Calculated properties

Within HSE06, Rb5AsS4F2 [#38] is found to have a theoretical band gap of 3.21 eV. NaTl3Cr2O8 [#164] was studied in r²SCAN, where its theoretical minimum direct band gap with spin-orbit coupling equals 2.63 eV. C15H16N2O3 [#2] was studied in r²SCAN+rVV10 shifted to the HSE06 gap, where its energy at which direct absorption first reaches 1 per micrometre equals 4.44 eV, its theoretical E_onset − Eg equals 0.28 eV, its energy at which direct absorption first reaches 10 per micrometre equals 4.57 eV, its absorption coefficient at 589 nm from direct transitions equals 0.00 per μm and its ideal PCE at 0.5 μm absorber thickness (direct transitions only) equals 0.0 %. Within r²SCAN+rVV10, melt-quenched amorphous C:H (19 at.% H, 2.298 g/cc) (remark: a learned potential made the glass) is found to have a Young's modulus of elasticity of 298.518 GPa, a mean coordination number of 3.346, an average bond distance of 1.476 Å, a formation energy E_f of 0.425 eV per atom and a pressure of 3.525 GPa. Within r²SCAN, TlErCr2O8 [#164] (remark: 4f levels left out) is found to have a hull distance of 0.0 meV atom⁻¹, a density of 4.71 g/cm3 and a formation energy with SOC of -2.216 eV per atom. Within r²SCAN, Ti4C2SbAs [#187] is found to have an ε2 at 3 eV excluding the intraband (Drude) term of 14 and an ε2 at 5 eV excluding the intraband (Drude) term of 12. ZnAs2 [#14] was studied in HSE06, where its theoretical smallest direct band-gap energy Eg,dir equals 0.94 eV. In experiments on it, the band gap is 1.05 eV (monoclinic, exciton optical spectroscopy). Sb2S3 [#166] was studied in rVV10 (remark: without LO-TO splitting), where its highest optical phonon frequency at Γ equals 272 cm⁻¹. Ru3Ir [#187] was studied in r²SCAN, where its ρ(300 K) equals 8.0 μΩ cm. Within r²SCAN, Cu2MgSiSe2S2 [#42] is found to have a hull distance of 25 meV atom⁻¹, a cohesive energy per atom of 3.88 eV per atom and a density of 4.13 g/cm3. Within r²SCAN, ν-DyBO3 [#2] is found to have a high-frequency dielectric constant of 3.39, a vibrational part of the static dielectric constant of 8.20, an index of refraction (n) of 1.84, a Δn of 0.118, a normal-incidence reflectance below the band gap of 0.088 and an optical polarizability of 5.85 Å³ per formula unit. Within MS-B86bl, LuCo2Ge2 [#139] (under uniaxial strain of +1.5% in the [001] direction) is found to have a N(E) within ~0.2 eV of EF of 0.378 states/eV per atom.